DFT results

We ran r2SCAN+rVV10 with HSE06 band edges on the orthorhombic PtGeSe (010)/rock-salt NiO (100) interface and found that its valence offset (film less substrate) is 0.51 eV and its conduction offset (film less substrate) is -3.22 eV.
We ran HSE on Pb2TiO4 [I4/mmm, no. 139] and found that its volume is 14.0 Å³/atom.
When FeCo5 [P-3m1, no. 164] is calculated with r2SCAN with spin–orbit coupling, the spin magnetisation is 2.17 T.
We ran r²SCAN on LiGaF4 [Cmmm, no. 65] and found that its energy above hull is 8 meV/atom, its cohesive energy is 4.33 eV/atom and its density is 4.06 g/cm³.
We ran DFT-LDA on Ir2ZnAl [Fm-3m, no. 225] and found that its density of states within about 0.2 eV of the Fermi level is 0.251 states/eV per atom and its mean Fermi velocity is 9.518 10⁵ m/s.
When CsAg3Br4 [Pm-3m, no. 221] is calculated with GGA-PBEsol (remark: doubtful: the cell and its end members may not have kept one structure), the energy of mixing from AgBr and CsBr in the Fm-3m structure is 267.4 meV/atom.
We ran HSE06 with spin–orbit coupling on electrons in ZrPtGe [Pnma, no. 62] and found that its Seebeck coefficient at 300 K (doping 1e+18 per cm³) is -25 μV/K, its Seebeck coefficient at 300 K (doping 1e+19 per cm³) is -27 μV/K, its Seebeck coefficient at 300 K (doping 1e+20 per cm³) is -35 μV/K and its Seebeck coefficient at 300 K (doping 1e+21 per cm³) is -21 μV/K.
We ran r²SCAN on a double perovskite strontium magnesium molybdate(001) slab [I4/m, no. 87] (outermost layer Sr2O2, subsurface MgMoO4, from the bulk band edges) and found that its surface electron affinity is 2.13 eV.
When SrCaSb2O4Cl2 [Amm2] is calculated with HSE, the calculated smallest direct gap is 4.348 eV.
We ran r2SCAN+rVV10 on MnTa4S8 [P6_3/mmc, no. 194] and found that its net moment is 0.30 μB/atom.
We ran G0W0 with spin-orbit coupling on orthorhombic lithium indium diselenide and found that its calculated band gap is 3.06 eV. Experiment gives LiInSe2 (Pna21) a band gap of 2.83 eV (300 K, UV-vis-NIR transmission).
When Ba2C [P4/mmm, no. 123] is calculated with r²SCAN, the nearest neighbours (C–C) is 1.27 Å, the nearest neighbours (Ba–C) is 2.82 Å and the nearest neighbours (Ba–Ba) is 4.31 Å.
When ThNi2In2 [C2/m, no. 12] is calculated with r²SCAN, the shear modulus is 28 GPa and the Young's modulus is 78 GPa.
We ran r2SCAN+rVV10 on Ca2LaSb2 [P-3m1, no. 164] and found that its field gradient Vzz (La) is 0.26 ×10²¹ V/m², its field gradient's asymmetry (La) is 0.00, its quadrupole coupling size (La) is 1.32 MHz, its highest NQR line (La) is 0.283 MHz, its field gradient Vzz (Ca) is 0.28 ×10²¹ V/m² and its field gradient's asymmetry (Ca) is 0.00.
When Bi3SbS6 [P2_1/m, no. 11] is calculated with HSE, the calculated least direct gap is 1.63 eV and the calculated band gap with spin-orbit coupling is 1.20 eV.
When Nb3Fe8Ga [R3m, no. 160] is calculated with r²SCAN, the mean Bader charge (Nb) is 0.92 e, the mean Bader charge (Fe) is -0.34 e and the mean Bader charge (Ga) is -0.04 e.
We ran r2SCAN with spin–orbit coupling on CrFe5Pt6 [Cmmm, no. 65] and found that its spin magnetisation is 1.00 T.
When rock salt terbium antimonide is calculated with r2SCAN+rVV10, the states at Fermi level with spin-orbit coupling is 0.12 per eV per atom.
We ran r2SCAN with HSE06 band edges on Fe on Bi's site in monazite-type BiPO4 [P21/c] (in the growth that favours it most) and found that its formation energy with Fermi level at valence band top (charge -1) is 4.26 eV and its formation energy with Fermi level at valence band top (charge -2) is 9.35 eV.
We ran r²SCAN on Sr2CdZn4Sn3 [P-4m2, no. 115] and found that its colour CIELAB (L*) is 80, its colour CIELAB (a*) is -1, its colour CIELAB (b*) is 1 and its colour CIELAB (C*) is 1.
We ran r²SCAN on the (10-14) surface of Ba3Ir2O9 [R-3m] and found that its surface energy is 0.75 J/m2.
When Pd3Pt4Sn [Pmma] is calculated with r²SCAN, the permittivity at 633 nm (ε1) is -11 and the permittivity at 633 nm (ε2) is 20.
When Ni4RhCu4 [I4/mmm, no. 139] is calculated with r²SCAN, the volume is 11.3 Å³/atom.
When amorphous Ti47Zn34Nb19 oxide is calculated with r2SCAN+rVV10 (remark: a learned potential made the glass), the Cahill-Pohl minimum thermal conductivity at 300 K is 1.1 W/(m K), the Cahill-Pohl minimum thermal conductivity at high temperature is 1.2 W/(m K), the longitudinal speed of sound is 5.68 km/s and the transverse speed of sound is 2.95 km/s.
When a substitutional Sc impurity at the Si site in Si2ON2 (disilicon dinitride oxide) [Cmc2_1, no. 36] is calculated with DD-RSH-CAM (remark: further charges may be stable), the transition level above valence band (0/-1) is 2.00 eV and the transition level below conduction band (0/-1) is 6.13 eV.
When CdZnGe2P4 [I-4, no. 82] is calculated with HSE06 with spin–orbit coupling, the undoped Seebeck coefficient (a, 900 K) is -295 μV/K.
We ran r²SCAN on KRhPaS3 [Cmcm] and found that its unscreened plasma energy of free electrons is 1.66 eV, its least unscreened plasma energy over polarisations is 0.06 eV, its lowest plasmon is 1.51 eV, its interband onset is 0.55 eV, its width of clear window above plasmon is 0.00 eV and its sunlight absorbed by an opaque piece is 68 %.
When La7GdO12 [I2_12_12_1, no. 24] is calculated with HSE, the calculated band gap is 5.00 eV.
We ran r2SCAN+rVV10 on KScGeCl6 [P-31c, no. 163] and found that its energy above hull is 28 meV/atom, its cohesive energy is 3.84 eV/atom and its density is 2.41 g/cm³.
We ran r2SCAN+rVV10 on CaPbCdBr6 [P-31c, no. 163] and found that its field gradient Vzz (Ca) is 0.30 ×10²¹ V/m², its field gradient's asymmetry (Ca) is 0.00, its quadrupole coupling size (Ca) is 0.294 MHz, its highest NQR line (Ca) is 0.063 MHz, its field gradient Vzz (Pb) is 0.92 ×10²¹ V/m² and its field gradient's asymmetry (Pb) is 0.00.
When the (010) surface of MnFeGe [Pmmn] (ending in MnFeGe over MnFeGe) is calculated with r²SCAN, the surface energy is 1.72 J/m2.
When La substituting for Sr (next to 3 Au and 4 Cu) in Sr2AuCu [P21/m] (1 in 16) is calculated with WC (remark: doubtful: it includes the strain energy of another functional's geometry), the substitution energy is 0.19 eV.